## CuRuO5 (space group P21/c)
r2SCAN+rVV10 results
max. atomic moment: 0.25 Bohr magnetons
net magnetization: 0.00 T
energy gain of the FM state over the most stable alternative spin configuration: -7 meV per magnetic atom

## B1 F5 Fe1 (space group C2/c, #15)
r2SCAN+U results
max. atomic moment: 3.38 Bohr magnetons
net magnetization: 0.00 T
energy gain of the FM state over the most stable alternative spin configuration: -19 meV per magnetic atom

## 6H-SrMnO3
DFT-HSE06 results
max. atomic moment: 2.53 Bohr magnetons
net magnetization: 0.00 T
energy gain of the FM state over the most stable alternative spin configuration: -74 meV per magnetic atom
experiment: SrMnO3 (Pm-3m): ordered moment = 2.6 μB (for Mn, 77 K, neutron diffraction)

## Eu1 Pt1 Te5 Ti1 (space group Cm, #8)
DFT-r2SCAN results
remark: the magnetic order is undecided
max. atomic moment: 6.90 Bohr magnetons
net magnetization: 0.32 T
abs(P(EF)): 78 %
energy gain of the FM state over the most stable alternative spin configuration: 0.0 meV per magnetic atom

## PbFeO(BO3) (space group Pnma)
r2SCAN+U results
max. atomic moment: 3.95 Bohr magnetons
net magnetization: 0.00 T
energy gain of the FM state over the most stable alternative spin configuration: -39 meV per magnetic atom

## double perovskite Sr2CrOsO6 (space group R-3, #148)
r2SCAN+U results
max. atomic moment: 2.28 Bohr magnetons
net magnetization: 0.00 T
energy gain of the FM state over the most stable alternative spin configuration: -230 meV per magnetic atom
experiment: ordered moment = 2.03 μB (for Cr, 2 K, neutron powder diffraction), saturation moment per atom = 0.022 μB (polycrystal, 4.5 K, vibrating-sample magnetometry up to 35 T)

## Al2 Fe3 Si3 (space group P-4n2, #118)
DFT-r2SCAN results
max. atomic moment: 1.19 Bohr magnetons
net magnetization: 0.00 T

## Lu7Nb8CrC16 (space group P-1)
DFT-r2SCAN results
remark: the magnetic order is undecided
max. atomic moment: 2.41 Bohr magnetons
net magnetization: 0.00 T
abs(P(EF)): 0.00 %
energy gain of the FM state over the most stable alternative spin configuration: -2 meV per magnetic atom

## Cr6 Ge5 Sn1 Ti6 (space group P-62m, #189)
DFT-r2SCAN results
max. atomic moment: 2.53 Bohr magnetons
net magnetization: 0.44 T
abs(P(EF)): 23 %
energy gain of the FM state over the most stable alternative spin configuration: 118 meV per magnetic atom

## K1 Se4 U1 (space group C2/m, #12)
r2SCAN+rVV10 results
max. atomic moment: 1.31 Bohr magnetons
net magnetization: 0.00 T
energy gain of the FM state over the most stable alternative spin configuration: -10 meV per magnetic atom

## Ge1 Y2 (space group Pnma, #62)
r2SCAN+rVV10 results
max. atomic moment: 0.40 Bohr magnetons
net magnetization: 0.28 T
abs(P(EF)): 7 %
energy gain of the FM state over the most stable alternative spin configuration: 20 meV per magnetic atom

## Co1 Ru3 (space group P-3m1, #164)
DFT-r2SCAN results
remark: the magnetic order is undecided
max. atomic moment: 2.00 Bohr magnetons
net magnetization: 0.00 T
abs(P(EF)): 0.00 %
energy gain of the FM state over the most stable alternative spin configuration: 0.0 meV per magnetic atom

## Al1 In1 Ni2 O5 (space group C2, #5)
r2SCAN+U results
max. atomic moment: 1.71 Bohr magnetons
net magnetization: 0.00 T
energy gain of the FM state over the most stable alternative spin configuration: -50 meV per magnetic atom

## Bi1 Ir1 O5 Y1 (space group P4/nmm, #129)
r2SCAN+rVV10 results
remark: the magnetic order is undecided
max. atomic moment: 0.26 Bohr magnetons
net magnetization: 0.03 T
abs(P(EF)): 41 %
energy gain of the FM state over the most stable alternative spin configuration: 0.0 meV per magnetic atom

## Al3 Mn1 (space group P-1, #2)
DFT-r2SCAN results
max. atomic moment: 2.70 Bohr magnetons
net magnetization: 0.00 T
abs(P(EF)): 0.00 %
energy gain of the FM state over the most stable alternative spin configuration: -60 meV per magnetic atom

## 2H-NbSe2
r2SCAN+rVV10 results
remark: the magnetic order is undecided
max. atomic moment: 0.52 Bohr magnetons
net magnetization: 0.15 T
abs(P(EF)): 62 %
energy gain of the FM state over the most stable alternative spin configuration: 3 meV per magnetic atom